Measurements on unstrained As (R-3m) find a highest zone-centre phonon of 255.7 cm⁻¹ (single crystal, Raman scattering at room temperature).
Task: estimate the rVV10 result for gray As [R-3m] (-1% uniaxial strain along [1-100]) (remark: without LO-TO splitting).
Answer: highest-frequency Γ mode without LO–TO splitting 247 cm⁻¹

Q: What does rVV10 give for Zr3TiP2Te4 [Pm] (constrained to the Zr3TiP2Se4 lattice) (remark: without LO-TO splitting)?
A: The highest-frequency Γ mode without LO–TO splitting is 394 cm⁻¹.

Task: estimate the PET-OMAD-S (machine-learned potential) result for MgHg2ZnTe4 [R3m] (remark: without LO-TO splitting).
Answer: highest-frequency Γ mode without LO–TO splitting 256 cm⁻¹

Q: What does GGA-PBEsol give for Sc2Ni3 [Cmce] (remark: without LO-TO splitting)?
A: The highest-frequency Γ mode without LO–TO splitting is 344 cm⁻¹.

Q: What does EAM (force field) give for Co3Al [Fm-3m] (remark: without LO-TO splitting)?
A: The highest-frequency Γ mode without LO–TO splitting is 376 cm⁻¹.

Q: What does GGA-PBEsol give for MnCo2Pb [Fm-3m] (remark: without LO-TO splitting)?
A: The highest-frequency Γ mode without LO–TO splitting is 228 cm⁻¹.

Q: What does HSE06 give for Ca4Fe [Pm-3m] (constrained to the Ca4Pt lattice) (remark: without LO-TO splitting)?
A: The highest-frequency Γ mode without LO–TO splitting is 230 cm⁻¹.

Q: What does r²SCAN give for In2Ga3As4P [I-4m2] (remark: without LO-TO splitting)?
A: The highest-frequency Γ mode without LO–TO splitting is 333 cm⁻¹.

Task: estimate the r²SCAN result for PrPdZn [P-62m] (remark: without LO-TO splitting).
Answer: highest-frequency Γ mode without LO–TO splitting 160 cm⁻¹

Q: What does GGA-PBEsol give for FeNi5 [Cmmm] (on the lattice of PdNi5) (remark: without LO-TO splitting)?
A: The highest-frequency Γ mode without LO–TO splitting is 255 cm⁻¹.

Task: estimate the MACE-MPA-0 (machine-learned potential) result for TaVMn4Ga2 [I4/mmm] (remark: without LO-TO splitting).
Answer: highest-frequency Γ mode without LO–TO splitting 269 cm⁻¹

Task: estimate the r²SCAN result for LaAg2BiO2S2 [P4mm] (remark: without LO-TO splitting).
Answer: highest-frequency Γ mode without LO–TO splitting 452 cm⁻¹

Q: What does r²SCAN give for ZnY2O4 [Fd-3m] (remark: without LO-TO splitting)?
A: The highest-frequency Γ mode without LO–TO splitting is 558 cm⁻¹.

Task: estimate the vdW-DF result for YFI2 [P6_3/mmc] (-1.5% equibiaxial strain in (11-20)) (remark: without LO-TO splitting).
Answer: highest-frequency Γ mode without LO–TO splitting 281 cm⁻¹

Task: estimate the GGA-PBEsol result for RbO2Cl [Cmcm] (+1.8% [001]/[100] shear strain) (remark: without LO-TO splitting).
Answer: highest-frequency Γ mode without LO–TO splitting 804 cm⁻¹

Task: estimate the r²SCAN result for Ba2CuF6 [I4/mmm] (remark: without LO-TO splitting).
Answer: highest-frequency Γ mode without LO–TO splitting 550 cm⁻¹

Q: What does r²SCAN give for Be2GeSiP4 [I-4] (remark: without LO-TO splitting)?
A: The highest-frequency Γ mode without LO–TO splitting is 601 cm⁻¹.

Task: estimate the r²SCAN result for La3GaO6 [Cmc2_1] (remark: without LO-TO splitting).
Answer: highest-frequency Γ mode without LO–TO splitting 641 cm⁻¹

Task: estimate the r2SCAN+U result for Sr3Cr2MoO9 [P-3m1] (remark: has imaginary modes; without LO-TO splitting).
Answer: highest-frequency Γ mode without LO–TO splitting 809 cm⁻¹

Task: estimate the PET-MAD-S 1.6 (machine-learned potential) result for KGaTe2 [Cccm] (remark: without LO-TO splitting).
Answer: highest-frequency Γ mode without LO–TO splitting 237 cm⁻¹

Task: estimate the PET-MAD-S 1.6 (machine-learned potential) result for GaAl4N5 [Imm2] (remark: without LO-TO splitting).
Answer: highest-frequency Γ mode without LO–TO splitting 798 cm⁻¹

Q: What does rVV10+SOC give for Ba2HfS2Se2 [I4/mmm] (remark: without LO-TO splitting)?
A: The highest-frequency Γ mode without LO–TO splitting is 340 cm⁻¹.

In the lab, YAsO4 (I41/amd) shows a highest zone-centre phonon of 888 cm⁻¹ (powder, Raman).
Q: What does r²SCAN give for scheelite-type YAsO4 (remark: without LO-TO splitting)?
A: The highest-frequency Γ mode without LO–TO splitting is 828 cm⁻¹.

Task: estimate the GGA-PBEsol result for In3AlN2As2 [C2] (remark: without LO-TO splitting).
Answer: highest-frequency Γ mode without LO–TO splitting 647 cm⁻¹